Computed values

Ba4GaSbO8 [Cmmm] was studied in DFT-r2SCAN, where its avg. on-site spring constant k of Ba equals 116 N/m, its avg. on-site spring constant k of Ga equals 211 N/m, its avg. on-site spring constant k of Sb equals 568 N/m and its avg. on-site spring constant k of O equals 148 N/m.

Si substituting for P in ZnAlPSe [R3m] was studied in the study of a defect (r2SCAN, against HSE06's band edges, with one trapped carrier's self-interaction removed), where its formation energy of the defect with the Fermi level at mid-gap, under growth conditions that favour it equals 0.95 eV.

In the lab, HfSe2 (P-3m1) shows a band gap of 1.1 eV. Within CAM-B3LYP, CdI2-type HfSe2 is found to have a computed E_gap of 3.72 eV.

Within HISS, MnIr3Al2 [P-3m1] is found to have a N(E) within ~0.4 eV of EF of 0.169 states/eV per atom, a spin polarisation in the vicinity of the Fermi level of 32.97 % and a maximum local spin moment of 4.238 Bohr magnetons.